Computed values

We ran DFT (r2SCAN) on Ta2Nb5W (I4/mmm) and found that its bulk modulus is 197 GPa.
We ran PET-OMat, Reuss's bound at 300 K, on a structure that the potential relaxed and DFT didn't on Y₃Al₅O₁₂ garnet and found that its bulk modulus is 161 GPa. Experimentally, it has a bulk modulus of 186 GPa (garnet).
We ran DFT (r2SCAN) on Y3Ga5Si (P-62m) and found that its bulk modulus is 86 GPa.
We ran r2SCAN+rVV10 on monoclinic cesium europium iodide CsEu₂I₅ (No. 14) and found that its bulk modulus is 21 GPa.
When tetragonal NiAuIn₄ intermetallic (No. 123) is calculated with DFT (r2SCAN), the bulk modulus is 85 GPa.
We ran PET-OMat-S (machine-learned potential) on tetragonal Cr₄Ga intermetallic (No. 87) and found that its bulk modulus is 196 GPa.
We ran DFT (r2SCAN) on monoclinic stannous tungstate (No. 14) and found that its bulk modulus is 58 GPa. As measured, SnWO4 (Pnna) has a bulk modulus of 73.6 GPa (synchrotron powder XRD in a diamond-anvil cell).
We ran DFT (r2SCAN) on Pd6InBi (P4/mmm) and found that its bulk modulus is 153 GPa.